{"compound": "TlCuRh₂Se₄", "space_group": "R3m", "method": "r²SCAN+rVV10", "energy above competing phases [meV/atom]": 44}
{"compound": "Mn₂B", "space_group": "I4/mcm", "system": "(101)-oriented surface, film thickness 6.4 Å", "method": "r2SCAN", "remark": "doubtful", "work function [eV]": 4.51}
{"compound": "Ti₅SiN₈", "space_group": "I4̄", "system": "+1% [100] uniaxial strain", "method": "PBE", "remark": "doubtful", "hole mass (harmonic mean over directions) [m_e]": 1.470}
{"compound": "PHF₄", "space_group": "Cmcm", "method": "r²SCAN+D4", "volume [Å³ per atom]": 12.2}
{"compound": "CdZnV2O6", "space_group": "P-1", "method": "r2SCAN", "shear modulus [GPa]": 36, "Young's modulus [GPa]": 96}
{"compound": "CsTaSe₃", "space_group": "Cmc2₁", "method": "HSE06", "computed least direct gap [eV]": 0.72}
{"compound": "Pt₄AuInP", "space_group": "P4/mmm", "method": "r2SCAN", "formation energy [eV per atom]": -0.41}
{"compound": "CsK₂As", "space_group": "Fm3̄m", "method": "r²SCAN+rVV10", "density [g/cm³]": 3.47, "energy above competing phases [meV/atom]": -14, "cohesive energy [eV/atom]": 1.90}
{"compound": "normal spinel MgGa₂O₄", "method": "PBEsol", "remark": "without LO-TO splitting", "highest zone-center phonon frequency [cm⁻¹]": 678, "expt.": "MgGa2O4 (alloy, Fd-3m): highest zone-centre phonon 744 cm⁻¹ (Raman)"}
{"compound": "GaPN₂", "space_group": "Pc", "method": "DD-RSH-CAM with spin-orbit coupling", "computed band gap [eV]": 3.81}
{"compound": "Ti", "space_group": "Fm3̄m", "method": "PBEsol", "volume [Å³ per atom]": 16.6, "expt.": "Ti (P63/mmc): volume 17.66 Å³/atom (diffraction)"}
{"compound": "GaGe₃O₆", "space_group": "Pmn2₁", "method": "r2SCAN", "net magnetic moment [μB per atom]": 0.00}
{"compound": "Ag₂HgSI₂", "space_group": "Cmc2₁", "method": "HSE06", "computed band gap [eV]": 2.40}
{"compound": "SiO₂", "space_group": "Cc", "system": "at a pressure of 3 GPa", "method": "PBEsol", "lowest optical phonon at the zone centre (negative if imaginary) [cm⁻¹]": 49.69}
{"compound": "SrHf(BO₃)₂", "space_group": "R3̄", "method": "r2SCAN", "shear modulus [GPa]": 50.6, "Young's modulus [GPa]": 132}
{"compound": "ScTi₂Al₇", "space_group": "Cmmm", "method": "r2SCAN", "density [g/cm³]": 3.37, "energy above competing phases [meV/atom]": 10, "cohesive energy [eV/atom]": 4.32, "states at Fermi level [per eV per atom]": 0.40}